DFT results

Task: estimate the HSE06, on the structure from r2SCAN result for RbTlC4O4 (space group #12).
Answer: electronic permittivity in HSE06 2.96

Q: What does HSE06, on the structure from r2SCAN give for Ba(ClO2)2 (space group #44)?
A: The electronic permittivity in HSE06 is 2.64.

Task: estimate the HSE06, on the structure from r2SCAN result for TeO2 (space group #43).
Answer: electronic permittivity in HSE06 4.21
When TeO2 (alpha, tetragonal paratellurite, P41212) is measured, the electronic permittivity is 5.38 (single crystal, along c, 300 K, FT-IR reflectance).

Task: estimate the HSE06, on the structure from r2SCAN+rVV10 result for RbAu3Se2 (space group P-3m1).
Answer: electronic permittivity in HSE06 6.07

Q: What does HSE06, on the structure from r2SCAN give for NaLaSiO4 (space group #62)?
A: The electronic permittivity in HSE06 is 2.84.

Task: estimate the HSE06, on the structure from r2SCAN result for dolomite CaMg(CO3)2 (space group #148).
Answer: electronic permittivity in HSE06 2.59

Task: estimate the HSE06, on the structure from r2SCAN result for LiNbRhAl (space group F-43m).
Answer: electronic permittivity in HSE06 22.64

Q: What does HSE06, on the structure from r2SCAN+rVV10 give for SrPo (space group #225)?
A: The electronic permittivity in HSE06 is 6.14.

Task: estimate the HSE06, on the structure from r2SCAN result for alpha-GaF3.
Answer: electronic permittivity in HSE06 2.16

Task: estimate the HSE06, on the structure from r2SCAN result for half-Heusler LiZnAs (space group #216).
Answer: electronic permittivity in HSE06 9.66

Q: What does HSE06, on the structure from r2SCAN give for LiRaF3 (lithium radium fluoride) (space group #221)?
A: The electronic permittivity in HSE06 is 2.49.

Q: What does HSE06, on the structure from r2SCAN give for KNa2B3O6 (space group Cc)?
A: The electronic permittivity in HSE06 is 2.30.